Simulation summary

Cu2Se in C2/m; r²SCAN+rVV10; elastic shear modulus: 18.9 GPa; E: 50.3 GPa; Poisson's ratio (μ): 0.33; crystallographic density Dx: 7.03 g/cc; bulk modulus (K): 38.9 GPa; Ranganathan–Ostoja-Starzewski anisotropy index: 5.4; vs observed: Cu2Se (berzelianite, Fm-3m): density = 6.835 g/cm³ (X-ray)
Na2HPO3·5H2O in Pmn2_1; r²SCAN+rVV10; V/N: 9.2 A^3/atom; vs observed: volume = 9.40 Å³/atom (diffraction)
RhCu2Al4 in I4/mmm; r²SCAN; V/N: 14.4 A^3/atom
Au3Li in P4/mmm; BEEF-vdW; V/N: 17.2 A^3/atom; vs observed: Au3Li (Pm-3m): volume = 15.68 Å³/atom (diffraction)
Ba3Ga3NbSi2O14 in P321; r²SCAN; mass-specific isochoric heat capacity at 298 K: 0.425 J/(g K)
BaTa7O9 in P4/mmm; PET-OMAD-S (machine-learned potential) (remark: without LO-TO splitting); maximum zone-center phonon frequency (no LO-TO splitting): 579 cm^-1
Rb2Sr2NpO6 in C2/m; r²SCAN+U; average QTAIM atomic volume of Rb: 26.7 Å3; average QTAIM atomic volume of Sr: 17.6 Å3; average QTAIM atomic volume of Np: 14.3 Å3; average QTAIM atomic volume of O: 17.7 Å3
Ta3V3N10 in Amm2; rMS-RPBEl; hole effective mass (harmonic mean over directions): 0.433 mₑ
NH4Y(C2O4)(SO4)·H2O in P2_1/c; r²SCAN+rVV10; valence-band hole effective mass at an angle of 4° to a: 7.0 mₑ; effective hole mass parallel to b: 45 mₑ
MgHfCoRh in F-43m; r²SCAN (remark: metallic, and in good metals electrons carry most of the heat); B/G ratio: 2.13; longitudinal acoustic velocity: 4.76 km s⁻¹; vt: 2.56 km s⁻¹; mean sound velocity vm: 2.86 km s⁻¹; Debye temperature (ΘD): 343 K; glass limit of κ_lat: 0.89 W m-1 K-1
Ca3Ga2Al4 in C2/m; r²SCAN; ρλ figure of merit along the worst transport axis: 44.3 ×10⁻¹⁶ Ω m²
Ta2NbC3 in P4/nmm; PBEsol+DMFT; largest paramagnetic-state d-shell local moment at long times: 0.076 μB; max. instantaneous d moment: 1.657 μB; mass enhancement factor: 1.023
a-Si0.54La0.38Sc0.08OxNy (N/(N+O) = 0.22); r²SCAN (remark: a learned potential made the glass); per-atom formation energy: -2.862 eV atom⁻¹
YLuSi2 in Pm; HSE06; electronic DOS in a window of about ±0.4 eV centered on the Fermi energy: 0.398 states/eV per atom; Hill-averaged shear modulus GH: 73.77 GPa; modulus of elasticity (Hill average): 176.7 GPa; ΔH_mix relative to YSi (Cmcm) and LuSi (Cmcm): 5.231 meV atom⁻¹; isotropic Poisson ratio (VRH): 0.198; polycrystalline longitudinal elastic wave velocity vl: 5.540 km s⁻¹
ScPdBe2 in Fm-3m, (1 1 1) surface plane; r²SCAN; surface formation energy: 1.85 J m⁻²
Cu3BrCl3 in P6_3/m; r²SCAN+U+rVV10; Cu 3d orbital occupancy per atom: 9.7; mean energy of the filled copper 3d states measured from the Fermi level: -1.98 eV; Br 4p orbital occupancy per atom: 5.5; mean energy of the filled bromine 4p states measured from the Fermi level: -2.76 eV; Cl 3p orbital occupancy per atom: 5.6; mean energy of the filled chlorine 3p states measured from the Fermi level: -3.55 eV
LuSi in contact with GaN(10-10); r²SCAN with HSE06 band edges (remark: this method failed its lab check); n-type barrier height: 0.73 eV; p-type barrier height: 2.42 eV
Mg3RhCu2 in P4/mmm, (1 1 0) surface plane, d_slab = 8.9 Å; r²SCAN+SOC; vacuum work function: 4.05 eV
CsCuF5 in C2/m, in the CsAgF5 lattice; PBEsol (remark: doubtful); electronic DOS in a window of about ±0.2 eV centered on the Fermi energy: 0.636 states/eV per atom
MgHgSi2As4 in I-42m; r²SCAN+rVV10; V/N: 23.4 A^3/atom
LiScI4 in P2/m; rVV10 (remark: without LO-TO splitting); maximum zone-center phonon frequency (no LO-TO splitting): 266 cm^-1
Al2Se3 in P3m1, 2D slab, 1-layer-thick film; r²SCAN+D3(BJ); cleavage energy: 0.38 J m⁻²
AgAuSb2Te2 in Cm; LDA; V/N: 25.5 A^3/atom
MnPt2Cu in P4/mmm; r²SCAN; electric field gradient Vzz at Mn: -1.66 ×10²¹ V/m²; EFG asymmetry parameter η at the Mn site: 0.53; magnitude of e²qQ/h at the Mn site: 13.2 MHz; highest Mn NQR frequency: 3.78 MHz; electric field gradient Vzz at Cu: -1.50 ×10²¹ V/m²; EFG asymmetry parameter η at the Cu site: 0.17
BaMg2Al2N4 in Cm; r²SCAN; E_hull: 6 meV atom⁻¹; crystal binding energy relative to isolated atoms: 4.74 eV atom⁻¹; crystallographic density Dx: 4.25 g/cc
BiScO4 in Cmmm, substitutional N on the O site, Wyckoff position 4j (0, 0.2, 0.5); r²SCAN with HSE06 band edges; E(0/+1) - E_VBM: 0.07 eV; E_CBM - E(0/+1): 1.67 eV
Sn2S2SeTe in P3m1; r²SCAN+rVV10 (remark: without LO-TO splitting); maximum zone-center phonon frequency (no LO-TO splitting): 320 cm^-1
MnPt8Cu2 in C2/m; r²SCAN; Mn-projected spin moment magnitude from a calculation with spin-orbit coupling: 4.02 μB
CrMnPd14 in P4/mmm; r²SCAN; density of electronic states at εF: 1.17 per eV per atom
Nb4Rh in Fmmm; r²SCAN; density of electronic states at εF: 1.09 per eV per atom
Mn4Co3Po in P4mm; r²SCAN; V/N: 16.0 A^3/atom
Sc2Ti2O5Se2 in I4/mmm; r²SCAN shifted to the HSE06 gap; computed absorption onset energy minus bandgap: 0.95 eV; direct absorption onset at α = 10 μm⁻¹: 2.91 eV; direct-transition absorption coefficient α(589 nm): 0.28 per μm; photovoltaic efficiency limit of a 0.5 μm film from direct optical transitions: 11.4 %